Simulation summary

crystal  symmetry  system  functional  remark  result  experiment
YNbO4  F-43m  -  r2SCAN+D3(BJ)-ATM  -  minimum optical phonon frequency ω$_{min}$ at the Γ point (imaginary modes negative) 38.17 cm^-1; mean clamped-ion dielectric constant 2.226; static refractive index n(0) averaged over directions 1.492; birefringence n$_{∥}$ − n$_{⊥}$ relative to the optic axis 0.000  -
AlO$_{6}$PbTe  P-31c  -  r²SCAN  -  Pb-site V$_{zz}$ -8.05 ×10²¹ V/m²; η of the EFG at Pb 0.00; Al-site V$_{zz}$ 0.66 ×10²¹ V/m²; η of the EFG at Al 0.00; absolute value of the nuclear quadrupole coupling constant of aluminum 2.33 MHz; max. NQR freq. (Al) 0.698 MHz  -
TlOH·H$_{2}$O  P2$_{1}$/c  -  rev-vdW-DF2  -  mass density 5.64 g/cm^3; formation energy ΔE$_{cp}$ relative to the most competing phases -6 meV per atom  -
TaWO4  Cm  sheet, 2 layers  r2SCAN+D3(BJ)  -  energy of cleavage 0.5 J m-2  -
amorphous Sb$_{20}$Se$_{80}$  -  -  r2SCAN+rVV10  a learned potential made the glass  ρ 4.779 g/cm^3; formation energy relative to the pure elements -0.0289 eV/atom  -
hexagonal MgMoN$_{2}$(10-10) on hexagonal AlN(10-10)  -  -  r2SCAN+rVV10  -  work of interfacial separation 1.27 J m-2; minimum interfacial distance 2.30 Å; dipole potential step across the interface 0.0140 eV  -
AgLaSeTe  R-3m  -  r2SCAN+rVV10  -  energy above the hull (EAH) 54 meV per atom; cohesive energy per atom 4.52 eV/atom; mass density 6.45 g/cm^3; formation energy with SOC -1.359 eV/atom  -
S$_{2}$Si  P2$_{1}$/c  -  HSE06  -  calculated band gap 4.2 eV  -
demicheleite-(I) (BiIS)  -  at 300 K  r2SCAN+rVV10  -  cubic force at classical thermal amplitudes (% of harmonic) 18; Γ$_{4ph}$ as a percentage of Γ$_{total}$ for heat-carrying phonons 16; coherences' conductivity κ$_{C}$ as a percentage of total lattice thermal conductivity 6  -
Hf3Rh4Si4  Immm  -  r²SCAN  -  free-carrier plasma energy without interband screening 3.51 eV; smallest principal Drude plasma energy ħω_p 2.48 eV; lowest-energy plasmon 19.89 eV; solar absorptivity of the opaque material 48 %; daylight transmission at 10 nm thickness 23 %; spectral width of the hyperbolic regime 0.00 eV  -
Rb2VCl3F  Immm  (100) surface, 10.5 Å film  PBEsol  not the ground state  surface energy 0.3 J m-2  -
Sr3CdSb2O9  P-3m1  -  PET-OMat-S (machine-learned potential)  without LO-TO splitting  highest optical phonon frequency at Γ 775 cm^-1  -
Al$_{4}$FeRh$_{5}$  P4/mmm  -  r²SCAN  -  nearest-neighbour Rh–Al distance 2.56 Å; nearest-neighbour Fe–Rh distance 2.60 Å  -
Li2Nb2OsIrGa2  P-4m2  -  r²SCAN  -  average Bader volume per Li atom 3.0 Å³; average Bader volume per Nb atom 15.0 Å³; average Bader volume per Os atom 24.1 Å³; average Bader volume per Ir atom 24.7 Å³; average Bader volume per Ga atom 15.3 Å³  -
Ga$_{2}$S$_{4}$Sr  I422  at 600 K  r²SCAN  -  frequency at which the normalised accumulated lattice thermal conductivity reaches 50% 75 cm^-1; frequency at which the normalised accumulated lattice thermal conductivity reaches 90% 153 cm^-1  -
AlCuGeTe$_{4}$  I-4  hole-type charge carriers  r2SCAN + spin-orbit coupling  The undoped crystal's own electrons and holes change the coefficient by 10 μV/K or more up to 10¹⁸ per cm³ at 300 K, up to 10¹⁹ at 600 K and up to 10²⁰ at 900 K, and the second set's often at heavier doping and lower temperature too. Those values hang on the gap, and on giving electrons and holes the same relaxation time. r2SCAN usually makes a gap too narrow. HSE06 gives these bands a gap of 0.56 eV  thermoelectric power (TEP) at 300 K with doping of 1e+18 per cubic centimetre 304 μV/K; thermoelectric power (TEP) at 300 K with doping of 1e+19 per cubic centimetre 192 μV/K; thermoelectric power (TEP) at 300 K with doping of 1e+20 per cubic centimetre 104 μV/K; thermoelectric power (TEP) at 300 K with doping of 1e+21 per cubic centimetre 44 μV/K  -
CsSm(CO3)2  C2/c  interstitial Sm  r2SCAN with HSE06 band edges  further charges may be stable; 4f levels left out  transition level ε(+/3+) measured from the VBM 3.47 eV; transition level ε(+/3+) measured down from the CBM 2.58 eV  -
AlMnW  I4mm  -  r²SCAN  -  bulk modulus B 180 GPa  -
AgAu$_{5}$Si  P4/mmm  -  r²SCAN  -  product of resistivity and electron mean free path along the least favourable axis 11.7 ×10⁻¹⁶ Ω m²  -
NbTaV$_{3}$  Cm  at 3 GPa  r²SCAN  -  cell length a 9.835 Å; lattice constant b 3.106 Å; cell length c 6.819 Å; mass density 9.430 g/cm^3; mean nearest-neighbour distance 2.597 Å; shortest center-to-vertex distance in the Nb coordination polyhedron 2.642 Å  -
HfMo2  Fd-3m  -  PBEsol  -  enthalpy of formation -0.2 eV/atom  formation enthalpy = -19.2 kJ/mol (powder, high-temperature direct synthesis calorimetry)
Nd2SiO5  P21/c  -  r²SCAN  -  highest polar longitudinal optical phonon frequency 1036 cm^-1  -
Ge$_{4}$Li$_{4}$Nd$_{3}$  Immm  (011) facet, top layer LiNd, then Ge  r²SCAN  -  surface energy 1.1 J m-2  -
Zr2SbAs  P63/mmc  -  r²SCAN  -  absorption cross section per unit volume of a small sphere in water from 400 to 700 nm 14 μm²/μm³; absorption cross section per unit volume of a small sphere in water from 700 to 1350 nm 5.9 μm²/μm³  -
Hf$_{3}$Ru$_{2}$Zr  P4/mmm  -  r²SCAN  -  plasma energy 4.12 eV; rms electron group velocity at E$_{F}$ 4.65 ×10⁵ m/s; resistivity–mean free path product (ρλ) 14.2 ×10⁻¹⁶ Ω m²; minimum plasma frequency 3.40 eV; largest principal value of ω$_{p}$ 4.43 eV; product of bulk resistivity and mean free path (ρ$_{0λ}$) along the optimal axis 12.3 ×10⁻¹⁶ Ω m²  -
Sr2YbSbO6  P21/c  -  r2SCAN shifted to the HSE06 gap  -  refractive index at 24° from [001] at a wavelength of 589 nm 1.77; real part of the refractive index for E ∥ b at 589 nm 1.77; refractive index for 589 nm light polarised at an angle of 11° to the a-axis 1.78  -
F$_{6}$Fr$_{3}$Lu  I4/m  -  HSE06  -  calculated band gap 7.2 eV  -
Mg3Zn5Ga6  Pmmn  -  r²SCAN  -  nearest-neighbour Zn–Ga distance 2.48 Å; nearest-neighbour Ga–Ga distance 2.63 Å; nearest-neighbour Mg–Ga distance 2.88 Å; nearest-neighbour Mg–Zn distance 2.90 Å  -
B$_{2}$MoRu$_{5}$Y$_{2}$  P4/mbm  -  r²SCAN  -  absorption cross section per unit volume of a small sphere in water from 400 to 700 nm 8.9 μm²/μm³; absorption cross section per unit volume of a small sphere in water from 700 to 1350 nm 3.8 μm²/μm³  -
C2H8Li2N8O8  C2/c  -  r2SCAN+rVV10  -  lithium phonon band centre 330 cm^-1; carbon phonon band centre 918 cm^-1; oxygen phonon band centre 425 cm^-1; nitrogen phonon band centre 757 cm^-1; hydrogen phonon band centre 1697 cm^-1  -
Ge$_{5}$Sr$_{3}$  Fdd2  -  r²SCAN  -  average volume per atom 27 Å3/atom  -
Cd$_{4}$O$_{5}$Zn  I4  -  r²SCAN  -  largest longitudinal component of the piezoelectric stress tensor in any direction 2.40 C/m2; maximum d$_{33}$ over all directions 23.6 pC/N; highest shear-mode piezoelectric charge coefficient 24.3 pC/N; magnitude of d$_{h}$ 8.5 pC/N; longitudinal g$_{max}$ 83.1 mV m/N; max. coupling kt² 12.6 %  -